Computed values

At the r2SCAN level, Li5Hg4Pb (P4/mmm) shows a mean atomic volume of 18.8 Å³ per atom.
At the r2SCAN level, Ba2AuZnSn2 (P-6m2) shows a mean atomic volume of 32.1 Å³ per atom.
According to LDA, BeHgS2 (R3m) has a mean atomic volume of 18.7 Å³ per atom.
At the r2SCAN level, MgPtCd (F-43m) shows a mean atomic volume of 20.9 Å³ per atom.
At the r2SCAN+rVV10 level, SrHg2As2 (P-3m1) shows a mean atomic volume of 25.8 Å³ per atom.
According to r2SCAN, NbTi3 (I4/mmm) has a mean atomic volume of 17.5 Å³ per atom.
At the PET-OMAD-S (machine-learned potential) level, Ga7N3As4 (R3) shows a mean atomic volume of 16.9 Å³ per atom.
According to r2SCAN+D3, YGa (Cmcm) has a mean atomic volume of 23.5 Å³ per atom. Experimentally, it has a volume of 23.79 Å³/atom (diffraction).
According to rev-vdW-DF2, MnSe (manganese selenide) (P-3m1) has a mean atomic volume of 22.6 Å³ per atom. When MnSe (P63mc) is measured, the volume is 24.70 Å³/atom (diffraction).
According to r2SCAN+rVV10, Cs3K2P4 (C2/m) has a mean atomic volume of 33.0 Å³ per atom.
At the r2SCAN level, NiCuBi2 (P-3m1) shows a mean atomic volume of 20.3 Å³ per atom.
According to SevenNet-l3i5 (machine-learned potential), Mg2RhCuO6 (R3) (uniaxial [11-20] strain of +2%) has a mean atomic volume of 10.4 Å³ per atom.
According to r2SCAN+rVV10, BaGdAgPo3 (Cmcm) has a mean atomic volume of 34.4 Å³ per atom.
At the OFR2 level, YV2Sn2 (I4/mmm) shows a mean atomic volume of 20.4 Å³ per atom.
According to r2SCAN, Ba4Ga2O7 (P21/c) has a mean atomic volume of 17.5 Å³ per atom. In the lab, it shows a volume of 17.47 Å³/atom (diffraction).
According to r2SCAN+U, Mn2HfTiO6 (R3) has a mean atomic volume of 11.4 Å³ per atom.